- rhombohedral ZnNiF6 (No. 148): r2SCAN+U electron effective mass 4.10 electron masses
- Na2TiCl6 (R-3): r2SCAN+rVV10 electron effective mass 8.90 electron masses
- MnCr3P6Te2O24 (P1): r2SCAN+U electron effective mass 47.00 electron masses
- monoclinic Rb3Nd2YO6 (No. 12): r²SCAN electron effective mass 0.63 electron masses
- monoclinic CaMg5Se6 (No. 8): r²SCAN electron effective mass 0.23 electron masses
- orthorhombic InGaP2 (No. 65), superlattice period 1 + 1: SCAN+rVV10 electron effective mass 0.12 electron masses; vs experiment: InGaP2 (alloy, F-43m): electron mass 0.092 m_e (film, optically detected cyclotron resonance)
- rhombohedral Na2Ni3Cl8 (No. 166): r2SCAN+U electron effective mass 5.70 electron masses
- NaSnAs (P63mc): r2SCAN+D3(BJ) electron effective mass 0.26 electron masses
- ErWO4Cl (C2/m): r²SCAN electron effective mass 1.40 electron masses
- rhombohedral Ba3FeUSe6 (No. 167): r2SCAN+rVV10 electron effective mass 2.70 electron masses
- tetragonal CsNa2BN2 (No. 139): SCAN electron effective mass 0.37 electron masses
- tetragonal SiC (No. 136): PBEsol electron effective mass 0.36 electron masses; vs experiment: SiC (α, wurtzite, P63mc): electron mass 0.6 m_e
- orthorhombic C26H18N4Ni (No. 36): HSE06 electron effective mass 1.68 electron masses
- cubic AgYPo2 (No. 227): TASK electron effective mass 0.27 electron masses
- rock-salt ZnO (Fm-3m), -1% uniaxial strain along [111]: PBEsol+D3(BJ) electron effective mass 0.20 electron masses; vs experiment: unstrained ZnO (phase not stated): electron mass 0.27 m_e (4 K)
- tetragonal CsMgSb (No. 129): r2SCAN+rVV10 electron effective mass 0.33 electron masses